DFT results

Q: What does hybrid DFT (HSE06) give for trigonal HoAl$_{3}$Cl$_{12}$ (#151) (remark: 4f levels left out)?
A: The calculated minimum vertical gap between the valence and conduction bands is 5.76 eV and the calculated fundamental gap including spin–orbit effects is 5.73 eV.

Task: estimate the hybrid DFT (HSE06) result for tetragonal Rb$_{2}$ClF$_{6}$ (#139).
Answer: calculated minimum vertical gap between the valence and conduction bands 2.06 eV

Task: estimate the r2SCAN+U result for RaGdCuO2(BO3) (P4bm).
Answer: calculated minimum vertical gap between the valence and conduction bands 1.84 eV and calculated fundamental gap including spin–orbit effects 1.24 eV

Q: What does r2SCAN+U give for TlNiO3 (P21/c)?
A: The calculated minimum vertical gap between the valence and conduction bands is 0.53 eV and the calculated fundamental gap including spin–orbit effects is 0.30 eV.

Q: What does r2SCAN+rVV10 give for hexagonal WMoSe$_{2}$S$_{2}$ (#187)?
A: The calculated minimum vertical gap between the valence and conduction bands is 0.66 eV and the calculated fundamental gap including spin–orbit effects is 0.43 eV.
As measured, WMoSe2S2 (alloy, P63/mmc) has an optical gap of 1.74 eV (nanostructure, UV-Vis absorbance).

Q: What does r2SCAN+rVV10 give for Rb2MnSnSe4 (Fddd)?
A: The calculated minimum vertical gap between the valence and conduction bands is 1.82 eV and the calculated fundamental gap including spin–orbit effects is 1.79 eV.

Task: estimate the hybrid DFT (HSE06) result for orthorhombic sodium pentafluorotellurate(IV) (#62).
Answer: calculated minimum vertical gap between the valence and conduction bands 6.88 eV

Task: estimate the hybrid DFT (HSE06) result for monoclinic Tl$_{3}$Mn$_{2}$PaTe$_{6}$ (#12).
Answer: calculated minimum vertical gap between the valence and conduction bands 1.40 eV and calculated fundamental gap including spin–orbit effects 1.06 eV